Computed values

Calculations on WMoO₆ (space group P4mm) with DFT (PBE) (remark: doubtful: the gap is so narrow that the bands may be crossed or inverted) yield a calculated minimum vertical band gap of 0.100 eV.

Calculations on In₂AlAs₃ (space group I4̄m2) with rSCAN yield a calculated minimum vertical band gap of 0.757 eV.

With DFT (PBEsol), we obtain for B1 silver chloride (at p = 6 GPa) a calculated minimum vertical band gap of 3.363 eV. In the lab, AgCl (Fm-3m) at ambient pressure shows a smallest direct gap of 5.15 eV.

With mBJ, we obtain for Na₂CaNI (space group P4/mmm) (+3% strain along the [100] axis, no transverse cell relaxation) a calculated minimum vertical band gap of 1.266 eV.

Calculations on CdHgTe2 (space group P3m1) (at 2 GPa) with HSE06 hybrid DFT yield a calculated minimum vertical band gap of 0.500 eV.

With DFT (PBEsol), we obtain for beta-Ca₃Al₂N₄ (ε_[001] = +1%, uniaxial) a calculated minimum vertical band gap of 2.486 eV.

Calculations on tetragonal rutile tin dioxide with HSE06 hybrid DFT yield a calculated minimum vertical band gap of 2.627 eV. When SnO2 (P42/mnm) is measured, the band gap is 3.5 eV (n-type electrode).

With HSE06 hybrid DFT, we obtain for a sheet of MoS2 (+1% uniaxial strain along a shortest lattice vector) a calculated minimum vertical band gap of 2.098 eV.

Calculations on cubic barium fluoride (at p = 2 GPa) with HSE06@PBE yield a calculated minimum vertical band gap of 9.227 eV. In experiments on BaF2 (fluorite, Fm-3m) at ambient pressure, the smallest direct gap is 11.0 eV (single crystal, Γ15-Γ1 interband transition, above exciton peak, reflection spectra).

Calculations on BaSrGa4Te8 (space group C2) with DFT (PBE) yield a calculated minimum vertical band gap of 0.601 eV.

Calculations on cubic aluminum phosphide with DFT (PBEsol) yield a calculated minimum vertical band gap of 3.133 eV. In the lab, it shows a smallest direct gap of 3.62 eV (experimental value from Madelung's handbook).

Calculations on beryllium carbide (Be₂C) (space group Fm3̄m) (ε_[111] = +0.8%, uniaxial) with optB86b-vdW yield a calculated minimum vertical band gap of 4.028 eV.

With DFT (PBEsol), we obtain for SnSiO₄ (space group Cmmm) (with the lattice vectors of SnGeO₄) (remark: doubtful) a calculated minimum vertical band gap of 1.065 eV.

Calculations on alpha-GeTe (space group R3m) with HSE06@PBE yield a calculated minimum vertical band gap of 1.064 eV.

Calculations on hexagonal diamond Si (space group P63/mmc) with MS2 yield a calculated minimum vertical band gap of 1.684 eV. As measured, Si (diamond, Fd-3m) has a smallest direct gap of 3.4 eV (approximate).

With r2SCAN meta-GGA, we obtain for AsAlNSb (space group R3m) a calculated minimum vertical band gap of 1.006 eV.

With GW (G0W0@PBE), we obtain for KZnSb (space group P-6m2) (+1.5% biaxial strain in the (0001) plane) a calculated minimum vertical band gap of 1.091 eV.

Calculations on zinc-blende BeS (space group F-43m) (+1% uniaxial strain along [110], other dimensions held) with rSCAN yield a calculated minimum vertical band gap of 6.101 eV.

With HSE06@PBE, we obtain for Ge₄SSe₃ (space group Pm) (+1.2% biaxial strain parallel to (001)) a calculated minimum vertical band gap of 1.529 eV.

Calculations on zincblende cadmium selenide (space group F4̄3m) (-1.6% biaxial strain parallel to (001)) with DFT (PBEsol) yield a calculated minimum vertical band gap of 0.415 eV. Experiment gives unstrained CdSe (zincblende, F-43m) a band gap of 1.7 eV (300 K).

Calculations on an ultrathin sheet of cadmium iodide (CdI₂) (2L, θ = 180°, I aligned over a deeper I atom) with HSE06 hybrid DFT yield a calculated minimum vertical band gap of 3.495 eV.

Calculations on lithium cyanamide (Li₂CN₂) (space group I4/mmm) with WC yield a calculated minimum vertical band gap of 3.833 eV.

Calculations on rock-salt CsF (space group Fm-3m) with r2SCAN meta-GGA yield a calculated minimum vertical band gap of 6.226 eV.

With DFT-LDA, we obtain for Mg2TiSiO6 (space group R3) (at 9 GPa) a calculated minimum vertical band gap of 3.498 eV.